Q: What does HSE06+D3 give for Si1 Te2 (P4_2/nmc)?
A: The calculated band gap is 0.74 eV.

Task: estimate the HSE06 hybrid DFT result for Ba2 Bi1 Mn1 Te5 (Cmc2_1).
Answer: calculated band gap 0.00 eV

Q: What does DFT (PBEsol) give for A15 Cr3Ge?
A: The calculated band gap is 0.00 eV.
Experimentally, Cr3Ge (Pm-3n) has a band gap of 0 eV (A15, a metal, no gap).

Q: What does evGW0 give for Li1 Na1 S1 (P4/nmm)?
A: The calculated band gap is 5.61 eV.

Task: estimate the HSE06 hybrid DFT result for stannite Cu2ZnGeS4.
Answer: calculated band gap 1.64 eV
In experiments on it, the band gap is 2.25 eV (stannite, 300 K, direct).

Q: What does GLLB-SC give for MgCN2 (R-3m) (-1% biaxial strain in the (11-20) plane)?
A: The calculated band gap is 6.25 eV.

Task: estimate the HSE06 hybrid DFT result for V4O5F7 (P1).
Answer: calculated band gap 2.77 eV

Task: estimate the HSE06 hybrid DFT result for Na6Mg(SO4)4 (P21/c).
Answer: calculated band gap 7.42 eV

Q: What does HSE06 hybrid DFT give for ordered CsGe0.25Si0.75 (P-43n)?
A: The calculated band gap is 2.12 eV.

Task: estimate the GW (G0W0@PBEsol) result for C14H8Se2 (P2_1/c).
Answer: calculated band gap 3.99 eV

Task: estimate the HSE06 hybrid DFT result for Hf2 O12 V2 W1 (Pbcn).
Answer: calculated band gap 4.69 eV

Task: estimate the HSE06 hybrid DFT result for ordered ZnSn0.5Si0.5N2 (Pc).
Answer: calculated band gap 2.89 eV

Task: estimate the r2SCAN+U+rVV10 result for Co1 F2 Hg1 (R-3m).
Answer: calculated band gap 0.00 eV

Task: estimate the r2SCAN+D3(BJ) result for Sn5GeAs6 (Cm).
Answer: calculated band gap 0.35 eV

Task: estimate the HSE06 hybrid DFT result for Ge4Se3S (Pmn21).
Answer: calculated band gap 1.17 eV
In the lab, GeS0.25Se0.75 (alloy, Pnma) shows a band gap of 1.27 eV (nanostructure, diffuse reflectance).

Task: estimate the AM05 result for Ge2 Si2 Ta1 Ti1 (Amm2).
Answer: calculated band gap 0.00 eV